Within PBE+U, eskolaite (chromia) is found to have a spin moment of Cr of 2.43 μB. Experiment gives it an ordered moment of 2.8 μB (for Cr, 4.2 K).

SrZnPuO5 (space group No. 15) was studied in r2SCAN shifted to the HSE06 gap, where its refractive index at 589 nm (at 6° from b) equals 2.15, its refractive index at 589 nm (nearly perpendicular to the bc plane) equals 2.21 and its refractive index at 589 nm (at 5° from c) equals 2.39.

Within HSE06, Tl3CuMn2Cl8 (space group No. 164) is found to have a calculated band gap of 3.58 eV.

Within PET-OMat-S (machine-learned potential), Ga4AlB3Sb8 (space group Pmm2) is found to have a shear modulus (Hill average) of 34.21 GPa, a Young's modulus (Hill average) of 85.90 GPa, a Poisson's ratio (Hill average) of 0.255, a Vickers hardness (empirical estimate) of 5.166 GPa, a longitudinal speed of sound in a polycrystal of 4.399 km/s and a transverse speed of sound in a polycrystal of 2.522 km/s.

Within r2SCAN+rVV10, Y6Sb3PSe2 (space group No. 12) is found to have a mean Bader charge (Y) of 1.75 e, a mean Bader charge (Sb) of -1.78 e, a mean Bader charge (P) of -2.04 e and a mean Bader charge (Se) of -1.55 e.

monoclinic SrBiO3 was studied in r²SCAN, where its density equals 7.39 g/cm³, its energy above competing phases equals -3 meV/atom and its cohesive energy equals 4.52 eV/atom.

C8H5FeNO2S (space group No. 2) was studied in r2SCAN+rVV10, where its electron effective mass equals 10.00 m_e.

CrAu2 (space group No. 139) (+2.4% uniaxial deformation along [001], cell otherwise fixed) was studied in LDA, where its magnetic moment equals 0.00 μB/atom.

Within r2SCAN+rVV10, CuH3IO6·H2O (space group No. 19) is found to have an electrons per atom (filled shells, Cu 3d) of 9.2, a band centre from the valence band top (filled shells, Cu 3d) of -1.98 eV, an electrons per atom (filled shells, H 1s) of 0.3, a band centre from the valence band top (filled shells, H 1s) of -7.44 eV, an electrons per atom (filled shells, I 5p) of 1.5 and a band centre from the valence band top (filled shells, I 5p) of -7.69 eV.

Within rSCAN, Ru (space group Fm-3m) (+0.5% biaxial strain in the (111) plane) is found to have a volume of 13.7 Å³/atom. In experiments on unstrained Ru (P63/mmc), the volume is 13.55 Å³/atom (diffraction).

Mg2LaSnGe (space group I4mm) was studied in r²SCAN, where its density of states within about 0.2 eV of the Fermi level equals 0.446 states/eV per atom, its shear modulus (Hill average) equals 26.35 GPa, its Young's modulus (Hill average) equals 68.67 GPa, its elastic constant C11 equals 106.4 GPa, its elastic constant C12 equals 31.50 GPa and its elastic constant C13 equals 39.65 GPa.

Within HSE06, Ba 3d5/2 in Ba3Lu4O9 (space group No. 146) is found to have a binding energy from the valence band top of 773.65 eV.